formula, space group, case, method, remark, calculated band-gap energy [eV], lab value
Cd2TiO4, "Fd-3m, #227", -, HSE, -, 3.9, -
SbO(AsO4), P212121, -, HSE, -, 4.0, -
RbKSc2Sb2O, "I4mm, #107", -, r²SCAN, doubtful: the gap is so narrow that the bands may be crossed or inverted, 0.1, -
CsRb2IrO4, "I-4m2, #119", -, HSE, -, 1.6, -
ICl2, "P1, #1", -, HSE, -, 2.7, -
LaTi0.125Sc0.875O3, Pnma, random alloy, HSE, -, 2.5, -
Cd8O7Te, "Fm-3m, #225", -, r²SCAN, -, 0.0, -
La2Pd4BiAs3, "P-4m2, #115", -, HSE, -, 0.0, -
VMo3, -, "thin (010)-oriented layer, ~9 Å slab cut parallel to {110} of the cubic parent structure, with Ti occupying the outermost V sites", vdW-DF3-opt2, -, 0.0, -
Tb5As2O10Cl, "C2/m, #12", -, HSE, 4f levels left out, 4.4, -
Ba6Y2Fe4O15, "P2/c, #13", -, r2SCAN+U, -, 3.0, -
Pd5Au6In, "Cmmm, #65", -, r²SCAN, -, 0.0, -
CsSmW2O8, C2/c, -, HSE, 4f levels left out, 5.1, -
LaScHfO5, P21/c, -, r²SCAN, -, 4.3, -
RbMnGaF6, "P312, #149", -, r2SCAN+U, -, 3.9, -
ZnGa2GeO6, "P-6m2, #187", -, HSE, -, 0.0, -
SeO2, "P4_2/mbc, #135", -, HSE, -, 5.1, -
Co2Se, "Cmcm, #63", -, r2SCAN+rVV10, -, 0.0, -
Y2MgGeO6, "Pmc2_1, #26", -, HSE, -, 4.4, -
GaAl2As3, "P6_3mc, #186", -, r2SCAN+rVV10, -, 1.6, -
AlGa3Te3Se, "Cm, #8", "+1% (001) biaxial strain, out-of-plane dimension fixed", PBE0, -, 2.0, -
BN, Fmm2, -, GW (G0W0@r2SCAN), -, 5.5, "BN (hexagonal (hBN), P63/mmc): optical gap 5.9 eV (electron energy loss spectroscopy)"
wurtzite-stannite Cu2CdSiSe4, -, -, HSE, -, 1.6, -
Sc2ZrN2, "Immm, #71", -, TM, -, 0.0, -
Hf2Zr2S3Se5, "P3m1, #156", -, TASK, -, 1.1, -
NaLiHgF6, "P312, #149", -, M11-L, -, 0.0, -
SrBi2O6, "P-31m, #162", -, evGW0@PBEsol, -, 2.9, optical gap 2.0 eV (diffuse reflectance)
Ti9Mn3CN2, "P-3m1, #164", -, optPBE-vdW, -, 0.0, -
SrNdON, "P4/nmm, #129", -, r²SCAN, 4f levels left out, 0.6, -
ilmenite CdSnO3, -, -1.5% [11-20] uniaxial strain, evGW0@r2SCAN, -, 2.7, "unstrained CdSnO3 (ilmenite, R-3): band gap 3.07 eV"
Mn3Fe4, "C2/m, #12", -, HSE, -, 0.0, -
Ca2Si2AsP3, C2, -, G0W0 with spin-orbit coupling, -, 2.3, -